| compound | symmetry | case | functional | remark | result |
|---|---|---|---|---|---|
| FeNi2 | No. 63 | - | r²SCAN with spin-orbit coupling, self-consistent | - | MAE per unit volume K in r2SCAN with self-consistent spin-orbit coupling 0.24 MJ/m³; E_MCA per magnetic atom (self-consistent r2SCAN+SOC) 0.016 meV |
| a-Hf16.67O66.67Si16.67 | - | hydrogen interstitial defect (H_i) | HSE06 | this method missed its lab check; a learned potential made the glass; only 5 of 12 sites gave a value | std. dev. over sites, vertical level vs. VBM, 0 → +1 0.81 eV |
| (21-30) 2H-AgInO2 surface | No. 194 | AgO2 termination above 2 In | r2SCAN | - | directionally averaged tensile surface stress 0.5 N/m |
| Tl2Pb2NpO6 | C2/m | - | r²SCAN+U | - | depth of the other spin channel's band edge below the valence band maximum 0.03 eV; fully spin-polarised energy range at the bottom of the conduction band 0.26 eV |
| Fe7Co | No. 139 | - | r2SCAN | - | total magnetic moment per atom 2.53 μB/atom |
| LaRuAl4 | No. 51 | - | r2SCAN | - | interband contribution to ε2 at 3 eV 14; interband contribution to ε2 at 5 eV 9.9 |
| K6InS4 | No. 186 | - | r²SCAN+rVV10 | - | 400–700 nm absorption cross section per volume of a sphere in water in the small-particle limit 3.2 μm²/μm³; 700–1350 nm absorption cross section per volume of a sphere in water in the small-particle limit 9.1 μm²/μm³ |
| Zn2SnSiAs4 | No. 121 | at a temperature of 600 K | r2SCAN | - | upper cut-off frequency enclosing 50% of the integrated spectral thermal conductivity κ(ω) 44 1/cm; upper cut-off frequency enclosing 90% of the integrated spectral thermal conductivity κ(ω) 99 1/cm |
| HfZrBi | No. 129 | - | r2SCAN | - | calculated band gap with SOC 0.00 eV |
| GdBS3 | No. 33 | - | PBEsol ΔSCF, scaled to measurement | - | predicted lowest Ce³⁺ 4f → 5d excitation energy 3.26 eV |
| MgNi2Al2 | No. 127 | - | r2SCAN | - | unscreened Drude ħω_p 4.87 eV; minimum unscreened plasma energy over polarizations 4.79 eV; lowest plasmon energy ħω_pl 16.10 eV; plasmonic quality factor −ε1/ε2 at 633 nm 0.13; solar absorptance at zero transmittance 40 %; fraction of daylight transmitted by a 10-nm-thick film 24 % |
| AgCuSn2Se4 | No. 42 | - | r²SCAN+rVV10 | - | unscreened Drude ħω_p 2.98 eV; minimum unscreened plasma energy over polarizations 1.28 eV; lowest plasmon energy ħω_pl 15.55 eV; solar absorptance at zero transmittance 63 %; spectral width of the hyperbolic regime 0.52 eV |
| Ca2ZrTiO6 | No. 14 | at a temperature of 300 K | r2SCAN | - | lattice thermal conductivity along the a axis 4.3 W/m-K; LTC along the b-axis 4.2 W/m-K; κ_lat (c axis) 4.2 W/m-K |
| full-Heusler Ni2MnGe | - | - | r²SCAN with spin–orbit coupling | - | local orbital moment on Ni for spin quantisation along the a axis 0.020 Bohr magnetons; local orbital moment on Mn for spin quantisation along the a axis 0.013 Bohr magnetons |
| NbAs2 | No. 12 | - | N12 | - | frequency of the lowest Γ-point optical mode (negative values denote imaginary frequencies) 136.7 1/cm |
| AmZrO3 | Pnma | - | r2SCAN | - | electric field gradient Vzz at Zr 1.63 ×10²¹ V/m²; asymmetry parameter η of the Zr EFG tensor 0.88; Zr NQCC (absolute value) 6.92 MHz; highest NQR transition frequency for Zr 1.86 MHz |
| olivine-type Mg2SnS4 | - | magnesium on the tin site (Mg_Sn), growth conditions giving the lowest defect formation energy | r²SCAN with HSE06 band edges | further charges may be stable | formation energy (EF = Eg/2) 1.68 eV |
| TiMoC | No. 8 | - | LDA | - | density of states within about 0.2 eV of the Fermi energy 0.517 states/eV per atom |
| monolayer InSe on VS2 | - | - | r²SCAN+rVV10 | - | rigid work of separation 0.258 J m⁻²; interlayer distance 3.32 Å; contact work function 5.68 eV; sheet-induced vacuum level shift -0.258 eV |
| BaPt2InSn | No. 11 | - | r2SCAN | - | elastic modulus c11 121 GPa; elastic modulus c12 65.4 GPa; elastic modulus c13 74.4 GPa; elastic modulus c22 114 GPa; elastic modulus c23 75.4 GPa; elastic modulus c33 107 GPa |
| SrRhAl4 | No. 51 | - | r2SCAN | - | closest Rh–Al contact distance 2.36 Å; closest Sr–Rh contact distance 3.13 Å |
| I-42d CuInSe2(110) on F-43m ScNiSb(110) | - | - | r²SCAN+rVV10 with HSE06 band edges | - | valence band offset of CuInSe2 with respect to ScNiSb -0.786 eV; conduction band offset of CuInSe2 with respect to ScNiSb -0.405 eV |
| GeBr2F10 | P21/c | - | HSE06 | - | ε∞ 2.36; real part of the refractive index 1.54; refractive index anisotropy (Δn) 0.150; reflectivity below the band gap 0.045; electronic polarizability 13.7 Å³ per formula unit |
| Ti6P2O | No. 12 | - | r2SCAN | - | ε1 at 633 nm 1.1; Im(ε) at 633 nm 24 |
| La3ZnAl3 | No. 12 | - | r2SCAN | - | closest Zn–Al contact distance 2.62 Å; minimum Al–Al interatomic distance 2.64 Å; closest La–Al contact distance 3.23 Å |
| Mg3BN3(10-10) covered by Al(110) | - | - | r²SCAN+rVV10 | - | shortest nearest-neighbour distance across the interface 1.84 Å; interface dipole 1.44 eV |
| Mn3TiO8 | No. 166 | - | r²SCAN+U+rVV10 | - | me* (∥ ab) 1.1 m₀ |
| Sc5Mg4Ag | No. 123 | - | r2SCAN | - | free-carrier plasma frequency 3.59 eV; Fermi-surface rms average of vF 3.66 ×10⁵ m/s; product of resistivity and mean free path 15.2 ×10⁻¹⁶ Ω m²; minimum plasma frequency 3.34 eV; max. plasma freq. 3.70 eV; ρ × λ (best axis) 14.4 ×10⁻¹⁶ Ω m² |
| PdCoO2 on GaN(000-1) | - | - | r2SCAN | - | γ_int -1.65 J m⁻² |
| ZrPd6Cu5 | No. 65 | - | r2SCAN | - | electric field gradient Vzz at Zr 1.38 ×10²¹ V/m²; asymmetry parameter η of the Zr EFG tensor 0.40; Zr NQCC (absolute value) 5.89 MHz; highest NQR transition frequency for Zr 1.72 MHz |
| Y2ScN3 | No. 164 | at a temperature of 300 K | r2SCAN | - | intragrain lattice thermal conductivity along a for a grain size of 100 nm 9.0 W/m-K; lattice contribution to the thermal conductivity along b within one grain of size 100 nm 9.0 W/m-K; single-grain lattice thermal conductivity κl (c axis, 100 nm grain) 7.5 W/m-K |
| Sr3NiPtO6 | No. 167 | at a temperature of 300 K | r²SCAN+U | - | Λ_median of heat-carrying phonons 20 nm; median group speed of heat-conducting phonon modes 2.9 km/s; median lifetime of heat-carrying phonons 5.9 ps |